First-principles data

[HSE06+D3(BJ)] In2Te5(I), Si dopant on an In site (Si_In) (site 2 of 2), 12.5% Si: calculated largest energy gap near the Fermi level = 0.868 eV, calculated gap between the highest occupied and lowest unoccupied levels = 0.000 eV
[DFT-r2SCAN] K2CdPb in Cmcm: calculated Eg (direct) = 0.34 eV, calculated band gap with SOC = 0.24 eV
[DFT-HSE06] monoclinic C13H14Cl2N4OZn in No. 13: calculated band-gap energy = 4.61 eV
[PET-OMAD-S+D3(BJ) (machine-learned potential)] Ga2Al4P3As3 in Pmm2: cell volume per atom = 21.0 A^3/atom
[DFT-r2SCAN] orthorhombic YPtAl in No. 62: E_form = -1.24 eV atom⁻¹
[r2SCAN+U] NaMnPuCl6 in P-31c: centre of gravity of the occupied Cl 3p states with respect to the top of the valence band = -2.81 eV
[DFT-r2SCAN] double perovskite Ba2NdNbO6: Nb NQCC (absolute value) = 5.66 MHz, highest zero-field quadrupole resonance frequency of the Nb nuclei = 0.878 MHz
[DFT (LDA)] BiCuO2 in P63/mmc: cell volume per atom = 16.6 A^3/atom
[DFT-PBEsol] tetragonal ZrTiRu in No. 107: lowest zone-center optical phonon frequency (negative if imaginary) = 167.1 cm⁻¹, phonon contribution to the basal-plane electrical resistivity at 300 K = 22.46 μΩ-cm, c-axis electron-phonon resistivity at 300 K = 57.32 μΩ-cm, λ = 0.579, electron MFP at 300 K = 3.879 nm
[DFT-r2SCAN] KCuO in I4/mmm, at 300 K: lattice thermal conductivity = 2.9 W/(m·K), isotopically pure lattice thermal conductivity = 2.9 W/(m·K), lattice thermal conductivity at a grain size of 100 nm = 2.2 W/(m·K), lattice thermal diffusivity = 1.6 mm²/s, constant-volume volumetric heat capacity ρc_v = 1.84 MJ/(m³ K), heat-capacity-weighted anharmonic phonon linewidth as a percentage of frequency = 2.4
[r2SCAN+rVV10] monoclinic TlSn2Br6 in No. 12: zz component of the Tl electric-field-gradient tensor in its principal axis system = 7.29 ×10²¹ V/m², electric field gradient asymmetry η at the thallium nucleus = 0.21, zz component of the Sn electric-field-gradient tensor in its principal axis system = -5.88 ×10²¹ V/m², electric field gradient asymmetry η at the tin nucleus = 0.39
[HSE06 + spin-orbit coupling] cubic Sr6Si2NF in No. 225: thermoelectric power of the undoped crystal at 300 K with density-of-states scattering = -116 uV/K, thermoelectric power of the undoped crystal at 600 K with density-of-states scattering = -30 uV/K, thermoelectric power of the undoped crystal at 900 K with density-of-states scattering = -6 uV/K
[DFT-r2SCAN] tetragonal CrPd6Ga in No. 123: shear modulus = 52.4 GPa, Young's modulus = 143 GPa, ν = 0.36, density ρ = 10.8 g/cm³, bulk modulus = 172 GPa, universal anisotropy factor AU = 1.5
[r2SCAN + spin-orbit coupling] monoclinic Rb2KYF6, electrons: thermoelectric power at 900 K and a carrier density of 1e+18 cm⁻³ = -558 uV/K, thermoelectric power at 900 K and a carrier density of 1e+19 cm⁻³ = -360 uV/K, thermoelectric power at 900 K and a carrier density of 1e+20 cm⁻³ = -175 uV/K
[DFT-r2SCAN] orthorhombic RbNa3Hg4 in No. 51: E_form = -0.24 eV atom⁻¹
[HSE06 + spin-orbit coupling] monoclinic Cd2(SO4)(OH)2 in No. 15, electrons: thermoelectric power at 900 K and a carrier density of 1e+18 cm⁻³ = -529 uV/K, thermoelectric power at 900 K and a carrier density of 1e+19 cm⁻³ = -332 uV/K, thermoelectric power at 900 K and a carrier density of 1e+20 cm⁻³ = -151 uV/K
[PET-MAD-S 1.6 (machine-learned potential)] trigonal In6P2As3Sb in No. 156: bulk elastic modulus = 56 GPa
[DFT-r2SCAN] orthorhombic Nd5Ni6In11 in No. 65: elastic stiffness constant C11 = 140 GPa, elastic stiffness constant C12 = 54.0 GPa, elastic stiffness constant C13 = 58.4 GPa, elastic stiffness constant C22 = 136 GPa, elastic stiffness constant C23 = 58.9 GPa, elastic stiffness constant C33 = 146 GPa
[r2SCAN+rVV10] orthorhombic MgZnSe2 in No. 62: zz component of the Mg electric-field-gradient tensor in its principal axis system = 1.14 ×10²¹ V/m², electric field gradient asymmetry η at the magnesium nucleus = 0.46, Mg NQCC (absolute value) = 5.51 MHz, highest zero-field quadrupole resonance frequency of the Mg nuclei = 1.59 MHz, zz component of the Zn electric-field-gradient tensor in its principal axis system = 2.26 ×10²¹ V/m², electric field gradient asymmetry η at the zinc nucleus = 0.84
[GFN1-xTB (tight binding)] tetragonal GaAs in No. 136, +1.2% biaxial strain in the (001) plane (remark: without LO-TO splitting): highest optical phonon frequency at Γ = 223 cm⁻¹ [lab value: unstrained GaAs (F-43m): highest zone-centre phonon = 269 cm⁻¹ (far-infrared ellipsometry)]
[r2SCAN+U] trigonal BiFeSbO6 in No. 149, at 300 K: frequency at which the normalised accumulated lattice thermal conductivity reaches 50% = 57 cm⁻¹, frequency at which the normalised accumulated lattice thermal conductivity reaches 90% = 199 cm⁻¹
[PBEsol+DMFT] Ni4Mg3In5 in P-43m: calculated band-gap energy = 0.00 eV
[r2SCAN+U shifted to the HSE06 gap] ZnCrVO4 in Imma: refractive index n along [100] at λ = 589 nm = 2.14, b-axis refractive index at 589 nm = 2.33, index of refraction along c at a wavelength of 589 nm = 2.11
[DFT-r2SCAN] BaSr(SeO4)2 in R-3: electron effective mass in the ab plane = 0.55 m0, effective electron mass in the c direction = 0.60 m0